Crystal	Symmetry	Case	Method	Calculated bandgap energy [eV]	experiment
(111)-oriented L12 MnPd3 surface	Pm-3m, #221	11.1 Å film	HISS	0.00	-
Ca3Ga3As4	C2/m, #12	-	r2SCAN	0.58	-
Cs3Ag2F9	P-3m1, #164	-	HSE06	2.89	-
LiInI4O12	P-1, #2	-	HSE06+D3	4.79	band gap 4.27 eV (optical diffuse reflectance)
CrHfSnO6	P-31c, #163	-	HSE06	2.00	-
Ba2PtGe	Amm2, #38	-	r2SCAN	0.00	-
Rb2OsBr4Cl2	C2/m, #12	-	HSE06	1.55	-
BaMg2Hf2O7	I4/mmm, #139	-	HSE06	5.22	-
Tl3LaPu2Se6	C2/m, #12	-	HSE06	2.09	-
MgHfIrIn	F-43m, #216	-	PBEsol	0.78	-
Pu3AsO3	R-3, #148	-	HSE06	0.07	-
LaAlY2Ag4	P4/mmm	1 + 1 superlattice	PBEsol	0.00	-
ordered In0.25Al0.75Sb0.75As0.25	P3m1, #156	+2% biaxial strain in the (11-20) plane, other dimensions held	r2SCAN	0.00	-
InGe2Te3	Immm, #71	+3% biaxial strain in the (001) plane	rMS-RPBEl	0.00	-
Ti6InSn2	P-62m, #189	-	HSE12s	0.00	-
IrPd3Zn4	P4/mmm	-	HSE06	0.00	-